Computed values

| crystal | space group | case | theory | remark | result | observed |
|---|---|---|---|---|---|---|
| cobalt hydroxychloride | R3̄m | - | DFT-r2SCAN | - | degree of spin polarisation of a current flowing in the best direction 0.0 %; largest altermagnetic band splitting 0.00 eV; average altermagnetic (AM) splitting of opposite-spin bands 0.000 eV | - |
| rubidium hydroxide | Cmc2₁ | - | DFT-HSE06 | - | calculated band gap 5.5 eV | - |
| InAlN2 | P3m1 | +1.6% biaxial strain in the (0001) plane, other dimensions held | HSE06@PBE | - | calculated band gap 2.0 eV | Al0.5In0.5N (alloy, wurtzite, P63mc): optical gap = 2.56 eV (film, sputtered on sapphire, degenerate n-type 10^20-10^21 cm-3, Burstein-Moss shifted) |
| chalcopyrite-type LiN₂P | - | - | DFT-PBEsol | - | compression modulus 138 GPa | - |
| Br₄Mg₂Na₃P | R3̄m | - | G0W0 with the Bethe-Salpeter equation (from r2SCAN) | - | lowest direct exciton energy (G0W0+BSE) 3.87 eV; calculated excitonic binding energy entering the optical bandgap 0.41 eV | - |
| chalcopyrite copper gallium diselenide | I4̄2d | - | DFT-HSE06 | - | atomic volume 22 Å³/atom | volume = 21.76 Å³/atom (293 K, diffraction) |
| Be2C | Fm-3m | -1.5% biaxial strain in the (001) plane | DFT-PBEsol | without LO-TO splitting | top zone-centre optical mode 748 cm-1 | - |
| CdMn₂O₃ | P3̄m1 | - | r2SCAN+U | - | largest local moment 4.27 μ_B; magnetisation μ0M 0.00 T; magnetic energy difference ΔE = E_other − EFM (lowest-energy other order) -42 meV per magnetic atom | - |